How well do first-principles methods describe calcio-olivine (Ca2SiO4)?

Heat capacity at 300 K: calculated: first-order quasi-harmonic phonons in HSE06 (with r2SCAN's k-mesh correction) 126.7 J/(K mol Ca2SiO4); r2SCAN, quasi-harmonic to first order, at constant pressure, with the electrons' part, if any 126.7 J/(K mol Ca2SiO4); r2SCAN 126.7 J/(K mol Ca2SiO4) | expt.: 126.8 J/(mol K) (heat capacity, γ, 298 K); 30.27 cal/(mol K) (heat capacity, γ, 298 K); 126.9 J/(mol K) (heat capacity, 298.15 K, evaluated compilation)
Density: calculated: derived from the RPA on the volume (on r2SCAN's orbitals) 2.968 g/cm³; PBEsol 2.995 g/cm³; HSE06 2.97 g/cm³; r2SCAN+U 2.98 g/cm³; r2SCAN+rVV10 3.01 g/cm³; PBE0 2.97 g/cm³; r2SCAN 2.98 g/cm³ | expt.: 2.96 g/cm³ (γ, powder, X-ray diffraction); 2.938 g/cm³ (γ (lime olivine), 298 K); 2.97 g/cm³ (γ, 298 K); 2.94 g/cm³ (γ, olivine type)
Formation energy: calculated: HSE06 -3.173 eV/atom; LDA -3.507 eV/atom; r2SCAN+U -3.412 eV/atom; r2SCAN -3.327 eV/atom; SevenNet-0 (machine-learned potential) -3.117 eV/atom; PBEsol -3.174 eV/atom; r2SCAN+rVV10 -3.372 eV/atom; MACE-MPA-0 (machine-learned potential) -3.232 eV/atom; PBE0 -3.189 eV/atom; the RPA on formation and cohesion (on r2SCAN's orbitals) -3.35 eV/atom; r2SCAN+D3(BJ)-ATM -3.367 eV/atom | expt.: -554 kcal/mol, or -3.432 eV/atom (formation enthalpy, γ, 298 K); -2328.4 kJ/mol, or -3.4475 eV/atom (formation enthalpy, olivine, 298 K)
Volume: calculated: PBEsol 13.64 Å³/atom; PBE0 13.76 Å³/atom; r2SCAN+D3(BJ) 13.54 Å³/atom; CHGNet 0.3.0 (machine-learned potential) 14.13 Å³/atom; rigid-ion Morse (force field) 13.85 Å³/atom; LDA 13.09 Å³/atom; HSE06 13.78 Å³/atom; the RPA on the volume (on r2SCAN's orbitals) 13.76 Å³/atom; PET-MAD-S 1.6 (machine-learned potential) 13.72 Å³/atom; SevenNet-0 (machine-learned potential) 14.14 Å³/atom; MACE-MPA-0+D3(BJ) (machine-learned potential) 13.79 Å³/atom; r2SCAN+D3(BJ)-ATM 13.58 Å³/atom; r2SCAN 13.71 Å³/atom; r2SCAN+rVV10 13.57 Å³/atom | expt.: 14.02 Å³/atom (diffraction)